Calculated properties

Crystal	Space group	System	Functional	Remark	Result	expt.
trigonal CsSnSb	#156	substitutional Te on the Sb site (Te_{Sb}), 1 out of 9	r2SCAN+D3(BJ)	doubtful: it includes the strain energy of another functional's geometry	substitution energy 0.0 eV	-
monoclinic CsSnICl2	#11	-	r2SCAN+rVV10	-	mean atomic volume 37 Å3/atom	-
Rh2Si on BeTe(110)	-	-	r2SCAN with HSE06 band edges	this method failed a lab check: a barrier's change between two contacts on one III–V crystal; this method failed a lab check: a barrier's change between two nitrides or other such compounds on Si or Ge	n-type Schottky barrier 1.92 eV; p-type Schottky barrier 0.489 eV	-
rhombohedral Mo15Sn2Se19	#167	biaxial ε∥ = -1%, (0001) plane	r2SCAN	-	lowest Γ-point phonon frequency excluding acoustic modes (imaginary reported as negative) -37.28 cm⁻¹	-
monoclinic Ca3Al2Ge4	#12	-	r2SCAN	-	CIELAB lightness L* 70; CIELAB a* 3; b* value -4; C* (CIELAB color) 5	-
triclinic C14H11NO3S	#2	-	r2SCAN+rVV10	-	effective mass of holes at 5° to the b-axis 6.1 m₀; m* of holes at 11° from the normal to (001) 29 m₀	-
monoclinic CaBi2NiO6	#14	-	r2SCAN+U	-	average Bader charge of Ca 1.58 e; average Bader charge of Bi 1.90 e; average Bader charge of Ni 1.56 e; average Bader charge of O -1.15 e	-
mohite (dicopper tin trisulfide)	-	+1% [001] uniaxial strain	r2SCAN	-	mean atomic volume 20 Å3/atom	unstrained Cu2SnS3 (Cc): volume = 20.06 Å³/atom (293 K, diffraction)
LiSb3O8	P21/c	-	r2SCAN	-	mean Li Bader volume 3.0 Å3; mean Sb Bader volume 9.0 Å3; mean O Bader volume 13.2 Å3	-
orthorhombic CsRbPdCl4	#47	-	r2SCAN+rVV10	-	mean Cs Bader volume 36.5 Å3; mean Rb Bader volume 27.1 Å3; mean Pd Bader volume 22.9 Å3; mean Cl Bader volume 31.7 Å3	-
ZrAgInAl	Pmmm	-	PBEsol	-	ρ(300 K) 14 uOhm cm	-
monoclinic LiErO2	-	for T = 600 K	r2SCAN	-	Λ_median of heat-carrying phonons 17 nm; v_median of heat-carrying phonons 2.7 km/s; median phonon lifetime (heat-carrying modes) 5.5 ps	-
ε-Ag3Sn	Pmmn	-	r2SCAN	-	shear modulus 27 GPa; modulus of elasticity 74 GPa	Young's modulus = 75 GPa (nanoindentation)
tetragonal Rb2TlBr5	#107	-	r2SCAN+rVV10	-	Vzz(Rb) 0.56 ×10²¹ V/m²; ηQ(Rb) 0.33; magnitude of the Rb quadrupole coupling constant 1.79 MHz; Rb NQR frequency ν_NQR (highest line) 0.913 MHz; Vzz(Tl) 8.20 ×10²¹ V/m²; ηQ(Tl) 0.00	-
tetragonal Co3Al	#123	-	r2SCAN+SOC	-	spin contribution to the magnetization 1.24 T	-
monoclinic Ca5Sn2N6	#12	-	r2SCAN	-	electron effective mass 0.32 m₀	-
rhombohedral Ba3AgNbS6	#167	-	r2SCAN+rVV10	-	Ag 4d electron count per atom (filled states) 9.9; normalized first moment of the occupied Ag 4d projected density of states about the VBM -2.84 eV; Ba 5p electron count per atom (filled states) 6.0; normalized first moment of the occupied Ba 5p projected density of states about the VBM -12.12 eV; Nb 4d electron count per atom (filled states) 3.7; S 3p electron count per atom (filled states) 5.0	-
rhombohedral ordered GeTe0.25Se0.75(11-20) surface	#160	top layer a half layer of Ge2Se2, then Ge2TeSe, from the bulk band edges	HSE06	-	valence band maximum below the vacuum level 4.5 eV	-
BaCu2SnSeS3	P1	at 300 K	r2SCAN+rVV10	-	lattice thermal conductivity 1.2 W/m·K; lattice thermal conductivity κ_pure of isotopically pure material 1.2 W/m·K; phonon thermal conductivity κph in grains of size 100 nm 0.90 W/m·K; thermal diffusivity α (lattice only) 0.74 mm²/s; volumetric heat capacity at constant volume 1.60 MJ/(m³ K); specific-heat-weighted anharmonic phonon linewidth in percent of frequency 3.2	-
rhombohedral indium gallium zinc oxide (ZnInGaO4)	#160	Mg interstitial (Mg_{i}), under the most favorable growth conditions for the defect	r2SCAN with HSE06 band edges	further charges may be stable	formation energy E_f of the defect with charge +2 for a Fermi level at the top of the valence band -3.08 eV; formation energy E_f of the defect with charge +1 for a Fermi level at the top of the valence band -0.18 eV; formation energy E_f of the defect with charge 0 for a Fermi level at the top of the valence band 2.80 eV	-
Ba2CePtO6	Fm-3m	-	r2SCAN	-	E_f -2.6 eV per atom	-
tetragonal AlZrIn6	#123	-	PBEsol	-	mean atomic volume 22 Å3/atom	-
cubic HfRuIrAl	#216	-	SCAN	doubtful: it includes the strain energy of another functional's geometry	E_f -1.2 eV per atom	-
orthorhombic CsH2I	#59	biaxial ε∥ = +2.4%, (001) plane	GW (G₀W₀@LDA)	-	computed minimum direct band gap 6.568 eV	-